Calculations on orthorhombic Ru2Sc3Si3 (Cmcm) with r2SCAN meta-GGA yield a crystallographic density D_x of 5.20 g/cm3, a signed distance to the hull of all other phases (positive above) of 3 meV atom⁻¹, an E_coh of 5.78 eV/atom and a Fermi-level density of states of 0.36 per eV per atom.

Calculations on tetragonal SnLi4S4 (I-42m) with r2SCAN meta-GGA yield a calculated electronic band gap of 3.3 eV. As measured, SnLi4S4 (orthorhombic, Pnma) has a band gap of 3.54 eV.

With r2SCAN meta-GGA, we obtain for fluorite-type CoSi2 (Fm-3m) (+0.75% uniaxial strain along [001]) a volume per atom of 13 Å^3/atom. As measured, unstrained CoSi2 (Fm-3m) has a volume of 12.87 Å³/atom (diffraction).

Calculations on orthorhombic AuKTe (Cmcm) (temperature: 600, doping: 20) with r2SCAN meta-GGA yield an inertial (conductivity) effective mass at 600 K with 10²⁰ electrons/cm³ of 0.38 m_e, an n-type Fermi surface complexity factor N_v*K* at 10²⁰ cm⁻³ and 600 K of 2.0, an n-type PF_max (best axis, 600 K, τ = 10 fs) of 37.8 μW/(cm K²), an inertial (conductivity) effective mass at 600 K with 10²⁰ holes/cm³ of 0.47 m_e, a Fermi surface complexity factor at 600 K for a hole concentration of 10²⁰ cm⁻³ of 6.4 and a (S²σ)_max for hole doping along the highest-PF axis (CRTA, τ = 10 fs, T = 600 K) of 127.8 μW/(cm K²).

Calculations on orthorhombic ScBe2F7 (Immm) with r2SCAN meta-GGA yield a crystallographic density D_x of 1.70 g/cm3, a signed distance to the hull of all other phases (positive above) of 44 meV atom⁻¹ and an E_coh of 5.54 eV/atom.

With r²SCAN+rVV10, we obtain for trigonal ThTlSbO6 (P312) a CBM effective mass of 0.52 m_e.

With r²SCAN+U, we obtain for monoclinic MnCa3SrO5 (P2_1/m) a crystallographic density D_x of 4.11 g/cm3 and a signed distance to the hull of all other phases (positive above) of 46 meV atom⁻¹.

With DFT (PBEsol), we obtain for rutile MgF2 (P = 3 GPa) (remark: without LO-TO splitting) a highest Γ-point phonon frequency of 529 cm-1. Experimentally, MgF2 (P42/mnm) at ambient pressure has a highest zone-centre phonon of 515 cm⁻¹ (polarized Raman scattering at room temperature).

Calculations on InAlP2 (P3m1) with DFT (PBEsol) yield a volume per atom of 23 Å^3/atom.

With DFT (PBEsol), we obtain for hexagonal Mo2CSi (P-6m2) a volume per atom of 12 Å^3/atom.

Calculations on tetragonal SnMgCu2S4 (I-4) with r2SCAN meta-GGA yield a formation energy per atom of -0.7 eV/atom.

With r²SCAN's bands with HSE06's correction to the gap (with spin-orbit coupling), we obtain for pyrite-type MgSe2 (temperature: 300, carriers: holes, doping: 19) a calculated energy gap including spin-orbit interaction of 2.63 eV.

Calculations on B2 RuSc with r2SCAN meta-GGA yield a volume per atom of 16 Å^3/atom. In the lab, it shows a volume of 16.43 Å³/atom (diffraction).

Calculations on trigonal ScFeZn4O7 (P3m1) with r²SCAN+U yield a highest magnetic moment on any atom of 3.78 Bohr magnetons and an energy of the lowest non-ferromagnetic order relative to the ferromagnetic state of -234 meV per magnetic atom.

Calculations on orthorhombic SnCu2Au (Ama2) with TPSS (remark: doubtful: it includes the strain energy of another functional's geometry) yield a formation energy per atom of 0.0 eV/atom.

Calculations on monoclinic Fe3AlO8H4 (Pm) with r²SCAN+U yield a crystallographic density D_x of 4.04 g/cm3 and a signed distance to the hull of all other phases (positive above) of 14 meV atom⁻¹.

Calculations on tetragonal Cu2BiRbF8 (I422) with r2SCAN meta-GGA yield a crystallographic density D_x of 5.31 g/cm3, a signed distance to the hull of all other phases (positive above) of 30 meV atom⁻¹ and an E_coh of 3.78 eV/atom.

With r²SCAN+rVV10, we obtain for orthorhombic TaSmO4 (Cmc2_1) (remark: 4f levels left out) a calculated minimum direct energy gap of 4.23 eV. As measured, TaSmO4 (C2/c) has an optical gap of 3.68 eV (diffuse reflectance).

With HSE06 hybrid DFT, we obtain for monoclinic RhSbTe (P2_1/c) a calculated electronic band gap of 0.0 eV.

With r²SCAN+U fit to orders, we obtain for KPdCrF6 (Pmmm) a T_N^MF (total-energy mapping) of 717 K.

With DFT (PBE), we obtain for trigonal Be2Ni2As (P-3m1) a B_0 of 138 GPa.

Calculations on triclinic Ga3AlLi4O8 (P1) (+2.4% isotropic strain within the (001) plane) with HSE06@PBE yield a calculated minimum direct band gap of 5.327 eV.

With HSE06+D3, we obtain for hexagonal BN (P-6m2) a calculated minimum direct energy gap of 5.92 eV, a crystallographic density D_x of 2.33 g/cm3 and a signed distance to the hull of all other phases (positive above) of 29 meV atom⁻¹. In experiments on BN (hexagonal (h-BN), P63/mmc), the smallest direct gap is 6.45 eV (film, doped, 300 K, photocurrent excitation spectroscopy). In experiments on BN (phase not stated), the density is 2.25 g/cm³ (300 K).

With r²SCAN+rVV10, we obtain for monoclinic AuCu2CsTe2 (C2/m) a signed distance to the hull of all other phases (positive above) of 42 meV atom⁻¹.